Calculated properties

Bi4BaO6Cl2 (I4/mmm)
functional: r2SCAN+rVV10
principal component of the electric field gradient at the bismuth nucleus: -30.33 10²¹ V/m²
η_Q(Bi): 0.00
max ν_NQR(²⁰⁹Bi): 51.6 MHz

ThCo2GeAs (I4mm), (001) surface
functional: RPBE
RPBE E_ads(N2, molecular): -0.56 eV

Hf3GeO8 (Pca21)
functional: HSE06 hybrid DFT
formation energy: -3.12 eV atom⁻¹

MoHf3N4 (P-6m2)
functional: DFT (PBEsol)
atomic volume: 11.0 Å3/atom

Nb2CSb2 (P-3m1)
functional: r2SCAN+rVV10
atomic volume: 19.4 Å3/atom

Mo3Te2O15 (Cc)
functional: r2SCAN meta-GGA
calculated minimum direct band gap: 2.21 eV

Mg4Tl3Ag (Im-3m)
functional: PET-OMAD-S (machine-learned potential)
bulk modulus B: 45 GPa

MnRbP (P4/nmm)
functional: r2SCAN meta-GGA
crystallographic density D_x: 3.82 g/cm³
cohesive energy: 3.11 eV atom⁻¹

BiCo13La6 (I4/mcm)
functional: r2SCAN meta-GGA
atomic volume: 19.2 Å3/atom

WGeSiO6 (P2), -1% isotropic strain within the (001) plane
functional: PET-MAD-S 1.6 (machine-learned potential)
atomic volume: 15.4 Å3/atom

B19 IrW, +0.75% isotropic strain within the (001) plane
functional: DFT (PBEsol)
atomic volume: 14.9 Å3/atom
experimental value: unstrained IrW (Pmma): volume = 14.78 Å³/atom (diffraction)

Mg3Ca3Sb4 (R-3m)
functional: r2SCAN meta-GGA
crystallographic density D_x: 3.88 g/cm³
cohesive energy: 3.10 eV atom⁻¹

In2RhLi2 (R-3m)
functional: r2SCAN meta-GGA
atomic volume: 17.0 Å3/atom

LuN (Fm-3m)
functional: DFT (PBE)
atomic volume: 13.5 Å3/atom
experimental value: volume = 13.53 Å³/atom (diffraction)

K2ZnC2O6 (C2/m)
functional: HSE06 hybrid DFT
calculated E_g: 5.19 eV

BaNa4P2 (R-3m)
functional: G₀W₀@r2SCAN (with r2SCAN's spin-orbit coupling added)
calculated minimum direct band gap (G0W0+SOC): 1.97 eV
calculated G0W0+SOC direct–fundamental gap difference: 0.00 eV